DFT (r2SCAN) gives Sc6CuGa5 (space group Cmmm) a shear elastic modulus of 42.8 GPa, an elastic modulus of 110 GPa, a ν of 0.29, a volumetric mass density of 5.13 g/cm³, a hydrostatic bulk modulus of 86.4 GPa and an AU of 3.1.
r²SCAN+rVV10 gives Sr4BiNTe (space group Cmcm) an electron DOS effective mass of 0.36 m_e, an effective conduction band density of states (300 K) of 5.5e+18 per cm³, an energy separation to the next conduction band of 0.52 eV, a hole effective mass of 0.52 m_e, a DOS effective mass m*_DOS (holes) of 0.66 m_e and a hole effective density of states (Nv) at 300 K of 1.4e+19 per cm³.
DFT (r2SCAN) gives Cr2TiTe4 (space group C2/m) a width of the energy window where the principal components of Re ε differ in sign of 0.00 eV, a CIELAB chroma of 5, a L* colour parameter of 63, an a* (redness/greenness) of 0.00, a CIE b* of -5 and a fraction of incident solar radiation absorbed by a flat surface of 61 %.
DFT (PBEsol) gives BaMg2Zn2 (space group I4/mmm) a room-temperature resistivity of 24 μΩ-cm.
DFT (r2SCAN) gives Ba5Rh2Ag (space group I4/mcm) a product of resistivity and electron mean free path along the least favourable axis of 38.0 ×10⁻¹⁶ Ω m².
DFT (r2SCAN) gives Ni3Sn-type LaAl3 a shear elastic modulus of 41.7 GPa, an elastic modulus of 103 GPa, a ν of 0.24, a volumetric mass density of 4.07 g/cm³, a hydrostatic bulk modulus of 64.4 GPa and an AU of 1.2. In experiments on it, the density is 4.12 g/cm³ (X-ray density) and the bulk modulus is 63 GPa (high-pressure equation of state).
r²SCAN+SOC gives holes in TlInS2-III (space group P63/mmc) (remark: The undoped crystal's own electrons and holes change the coefficient by 10 μV/K or more up to 10¹⁸ per cm³ at 600 K and up to 10¹⁹ at 900 K, and the second set's often at heavier doping and lower temperature too. Those values hang on the gap, and on giving electrons and holes the same relaxation time. r2SCAN usually makes a gap too narrow. HSE06 gives these bands a gap of 0.82 eV) a thermopower at 900 K for a doping level of 1e+19 cm⁻³ of 316 μV K⁻¹ and a thermopower at 900 K for a doping level of 1e+20 cm⁻³ of 213 μV K⁻¹.
HSEsol gives In4Al2P5As (space group P3m1) (-0.8% biaxial strain in the (0001) plane) a calculated bandgap energy of 1.5 eV.
hybrid DFT (HSE06) gives CsKNaF3 (space group P21/m) a calculated lowest direct bandgap of 7.70 eV and a calculated Eg (with SOC) of 7.69 eV.
r²SCAN+rVV10 shifted to the HSE06 gap gives NaBa4Ge3S10Cl (space group P63) a static index of refraction (electronic only) of 2.17, an ε_inf of 4.69, a RI at 589 nm of 2.25, a Δn(λ → ∞) of 0.023, a Δn(589 nm) of 0.024 and a νd of 18.
r²SCAN+rVV10 predicts that quaternary Heusler CrFeCoGe has a mean density of states in a window of roughly ±0.2 eV centred on EF of 0.504 states/eV per atom, a mean Fermi speed of 1.941 10⁵ m/s, a spin polarisation of the electronic states near the Fermi level of 93.67 % and a largest local spin magnetic moment μ_spin of 2.011 μB.
vdW-DF2 predicts that SrSn2 (space group I41/amd) has a mean density of states in a window of roughly ±0.2 eV centred on EF of 0.555 states/eV per atom.
r²SCAN+rVV10 gives GeTe (space group Pnma) an electron effective mass parallel to the layers of 1.4 m_e, an electron DOS effective mass of 0.79 m_e, an effective conduction band density of states (300 K) of 1.8e+19 per cm³, an energy separation to the next conduction band of 1.21 eV, a hole effective mass of 0.25 m_e and a hole mass mh along the layers of 0.18 m_e. Measurements on GeTe (R3m) find a hole mass of 0.3 m_e (2e+20 carriers per cm³, density-of-states).
DFT (r2SCAN) predicts that HfZrIr2 (space group Cmcm) has a volumetric mass density of 15.05 g/cm³, an E_compound − E_competing phases of -12 meV per atom, a cohesive energy per atom of 7.61 eV/atom and a total DOS at the Fermi energy of 0.32 per eV per atom.
r²SCAN with HSE06 band edges predicts that antisite fluorine on the antimony sublattice (F_Sb) in SrMgSbF (space group P4/nmm) has a 0–0 transition energy for hole capture starting from charge state 0 of 0.91 eV, a lattice reorganization energy λ (h⁺ capture, initial q = 0) of 0.46 eV, a mean energy of the phonons coupled to hole capture by a centre of charge 0 of 27 meV, a lower bound on the Huang–Rhys factor S for hole capture in charge state 0 of 16.6, a crossing-point barrier for nonradiative multiphonon hole capture by the center in charge state 0 of 0.11 eV and a peak photon energy emitted if hole capture by the 0 charge state is radiative of 0.45 eV.
DFT (r2SCAN) predicts that VFeRuAl (space group F-43m) has a mean onsite force constant of the vanadium atoms of 203 N/m, a mean onsite force constant of the iron atoms of 200 N/m, a mean onsite force constant of the ruthenium atoms of 291 N/m and a mean onsite force constant of the aluminum atoms of 198 N/m.
DFT (r2SCAN) gives Ni3GaTeSe (space group P63mc) a volumetric mass density of 7.10 g/cm³, an E_compound − E_competing phases of 71 meV per atom, a cohesive energy per atom of 3.90 eV/atom and a total DOS at the Fermi energy of 0.69 per eV per atom.
HSE06, on the structure from r²SCAN+rVV10, of the electrons alone, at long wavelengths gives TlI3 (space group P-3c1) a Δn (HSE06) of 0.103 and a refractive index from the HSE06 hybrid functional of 2.598.
hybrid DFT (HSE06) gives the (010) surface of Cs2PbZn2S4 (space group C2/m) (6.1 Å film) a calculated minimum direct band gap of 2.618 eV.
HSE06+SOC predicts that holes in Ca3V2O8 (space group R-3m) has a maximum power factor per unit relaxation time (PF/τ) at 300 K of 12 ×10¹⁰ W/(m K² s), a maximum power factor per unit relaxation time (PF/τ) at 600 K of 33 ×10¹⁰ W/(m K² s) and a maximum power factor per unit relaxation time (PF/τ) at 900 K of 44 ×10¹⁰ W/(m K² s).
r²SCAN+U predicts that La4Ni3FeO12 (space group P-1) has a per-atom electron population of the occupied La(5d) states of 1.1, a lanthanum 5d band centre (filled states only, Fermi level at zero) of -3.44 eV, a per-atom electron population of the occupied La(4f) states of 0.2, a lanthanum 4f band centre (filled states only, Fermi level at zero) of -2.56 eV, a per-atom electron population of the occupied Ni(3d) states of 8.1 and a nickel 3d band centre (filled states only, Fermi level at zero) of -3.80 eV.
DFT (r2SCAN) predicts that amorphous Ta75Ba13Ge12 oxide (remark: a learned potential made the glass) has a static relative permittivity of 16.095.
SevenNet-l3i5 (machine-learned potential) predicts that Mg3WPt12 (space group P4/mmm) has a mean atomic volume of 16 Å³/atom.
PET-OMat-S (machine-learned potential) predicts that MnAlH6 (space group R-3) has a ΔHf of 0.1 eV/atom.